Computed values

1. TlHgCl3 [Pnma]: BEEF-vdW lattice constant a 10.115 Å, lattice constant b 4.591 Å, lattice constant c 14.444 Å; vs measured: a = 9.16, b = 4.355, c = 14.04 Å (powder X-ray diffraction, on the paper's own axes)
2. La4ON2 [R-3m, #166]: r2SCAN+rVV10 electrons per atom (filled shells, La 5d) 1.7, band centre from the Fermi level (filled shells, La 5d) -2.27 eV, electrons per atom (filled shells, La 4f) 0.2, band centre from the Fermi level (filled shells, La 4f) -2.37 eV, electrons per atom (filled shells, O 2p) 4.8, band centre from the Fermi level (filled shells, O 2p) -4.85 eV
3. La2Ni2Al [Cmmm, #65]: r2SCAN meta-GGA permittivity at 633 nm (ε1) -3.1, permittivity at 633 nm (ε2) 22
4. Ta in Pt at 500 K: r2SCAN meta-GGA free energy of segregation to grain boundaries -0.076 eV, segregation energy at the deepest site -0.214 eV, volume added per dissolved atom 1.49 Å³
5. KNaLaNbO5 [P4/nmm, #129], Vac_Na: r2SCAN with HSE06 band edges unpaired electrons (charge +3) 2, unpaired electrons (charge +2) 1, unpaired electrons (charge +1) 0.00, unpaired electrons (charge 0) 1, unpaired electrons (charge -1) 0.00
6. Sn2ZrO4 [P42/mbc, #135]: MACE-MPA-0 (machine-learned potential) bulk modulus 52 GPa
7. RbInSnAs2 [C2/m, #12]: r2SCAN+rVV10 electron effective mass 0.25 electron masses
8. FeV2Te4 [C2/m, #12]: r2SCAN meta-GGA formation energy -0.40 eV per atom
9. SrCa3Se4 [P4/mmm, #123]: r2SCAN+rVV10 mean on site force constant (Sr) 103 N/m, mean on site force constant (Ca) 72 N/m, mean on site force constant (Se) 84 N/m
10. Nb3V3Rh2 [Pmm2, #25]: r2SCAN meta-GGA states at the Fermi level per eV per atom of its element (Nb 4d) 0.47, states at the Fermi level per eV per atom of its element (V 3d) 0.79, states at the Fermi level per eV per atom of its element (Rh 4d) 0.33
11. BaCu2Al [P63/mmc, #194]: r2SCAN meta-GGA interband ε2 (3 eV) 4.8, interband ε2 (5 eV) 3.9
12. Nd3RuO7 (100) surface [Amm2, #38], Nd2O3 termination above 2 O and, on the other side, 2 O termination above NdRu: r2SCAN meta-GGA mean surface energy 1.27 J/m², filled surface states above valence top 0.74 eV, mean tensile surface stress averaged over directions 0.3 N/m
13. K2SmP2S7 [C2]: r2SCAN and r2SCAN+rVV10 refractive indices for light polarised (at θ = 5° from z and φ = 180° from x) 1.851, refractive indices for light polarised (along b) 2.080, refractive indices for light polarised (at θ = 85° from z and φ = 0° from x) 2.144
14. Cs2CeCl6 [P-3m1, #164]: r2SCAN meta-GGA shear modulus 7 GPa, Young's modulus 18 GPa
15. NaMgSbS3 [P21/m, #11]: r2SCAN meta-GGA r2SCAN gap without the coupling 1.63 eV
16. TlAgPuBr6 [P-31c, #163]: r2SCAN+U magnetisation 0.14 T
17. Ir2Zn3Sn2 [P63/mmc]: r2SCAN meta-GGA shear modulus 43.7 GPa, Young's modulus 119 GPa, Poisson ratio 0.36, density 11 g/cm³, hydrostatic bulk modulus 141 GPa, universal anisotropy index 0.12
18. LaFe2SnO6 [P1]: r2SCAN+U gap slope with pressure -26.3 meV/GPa, calculated gap slope with log volume 3.69 eV, calculated least direct gap slope with log volume 3.23 eV, log moment slope with log volume 0.15, hydrostatic bulk modulus 140 GPa
19. Li3Sr2PaSe6 [C2/m]: r2SCAN+rVV10 shifted to the HSE06 gap calculated onset above band gap 0.17 eV, onset of direct absorption at 10 per μm 3.19 eV, direct absorption at 589 nm 0.00 per μm, efficiency of an ideal solar cell 0.5 μm thick by direct absorption 5.3 %
20. Sr4GeP4 [P42/nmc, #137]: HSE06 hybrid DFT calculated band gap 0.98 eV
21. B4 ZnO, Cu_Zn–Li_i center: r2SCAN meta-GGA binding energy (positive if they attract) (Cu_Zn(0) + Li_i(+1) → Cu_Zn–Li_i(+1)) 0.23 eV
22. ZnC4N2H4I2 [P21/m, #11], holes: r2SCAN+SOC Seebeck coefficient at 600 K (doping 1e+18 per cm³) 746 μV/K, Seebeck coefficient at 600 K (doping 1e+19 per cm³) 548 μV/K, Seebeck coefficient at 600 K (doping 1e+20 per cm³) 349 μV/K, Seebeck coefficient at 600 K (doping 1e+21 per cm³) 148 μV/K
23. ZrIr3B2 [P6/mmm]: r2SCAN meta-GGA colour CIELAB (L*) 78, colour CIELAB (a*) 0.00, colour CIELAB (b*) 1, colour CIELAB (C*) 1
24. Ba6Pd2S [P21/c]: r2SCAN meta-GGA plasma frequency 1.24 eV, rms Fermi velocity 1.95 ×10⁵ m/s, resistivity times mean free path 65.9 ×10⁻¹⁶ Ω m², lowest plasma frequency 1.13 eV, highest plasma frequency 1.38 eV, resistivity times mean free path along best axis 54.9 ×10⁻¹⁶ Ω m²
25. C20H10N2 [P-1, #2], at 6 GPa: TASK electron effective mass 1.90 electron masses
26. Na2Zn2Si2O7 [Ama2], (100) surface, ending in half a plane of Na over O, from the bulk band edges: HSE06 hybrid DFT surface electron affinity 1.54 eV
27. Ru2SnSi [P4/mmm]: r2SCAN meta-GGA plasma frequency 5.22 eV, rms Fermi velocity 7.37 ×10⁵ m/s, resistivity times mean free path 14.3 ×10⁻¹⁶ Ω m², lowest plasma frequency 4.42 eV, highest plasma frequency 5.57 eV, resistivity times mean free path along best axis 12.6 ×10⁻¹⁶ Ω m²
28. Cu2ZnSiTe2Se2 [P1], (10-1) surface: r2SCAN meta-GGA surface energy 0.38 J/m²
29. rhombohedral Al4C3 [R-3m]: LAK calculated widest gap near the Fermi level 1.954 eV, calculated gap between filled and empty levels 1.954 eV; vs measured: band gap 2.3 eV (single crystal, optical absorption)
30. Sr3Mn2O8 (01-15) surface [R-3m, #166], O termination above 2 O, from the bulk band edges: HSE06 hybrid DFT surface electron affinity 3.30 eV
31. PdAg8Au3 [P2/m, #10]: r2SCAN meta-GGA electrons per atom (filled shells, Pd 4d) 9.6, band centre from the Fermi level (filled shells, Pd 4d) -2.16 eV, electrons per atom (filled shells, Ag 4d) 9.9, band centre from the Fermi level (filled shells, Ag 4d) -4.65 eV, electrons per atom (filled shells, Au 5d) 9.8, band centre from the Fermi level (filled shells, Au 5d) -4.34 eV
32. FeRh8 [I4/mmm, #139]: r2SCAN meta-GGA resistivity times mean free path along worst axis 7.59 ×10⁻¹⁶ Ω m², spin polarisation of current -10 %